DFT results

Task: estimate the rev-vdW-DF2 result for hexagonal MoTe2 (-0.5% uniaxial strain along [0001]).
Answer: cell volume per atom 25.4 A^3/atom
Measurements on unstrained MoTe2 (P63/mmc) find a volume of 24.96 Å³/atom (diffraction).

Q: What does LDA give for Pb2RbCsBr6 (Pmn2_1)?
A: The cell volume per atom is 33.3 A^3/atom.

Q: What does r2SCAN give for In2IrCa (Cmcm)?
A: The cell volume per atom is 22.4 A^3/atom.

Q: What does r2SCAN give for Ni6Mo2P3 (Pmmn)?
A: The cell volume per atom is 11.5 A^3/atom.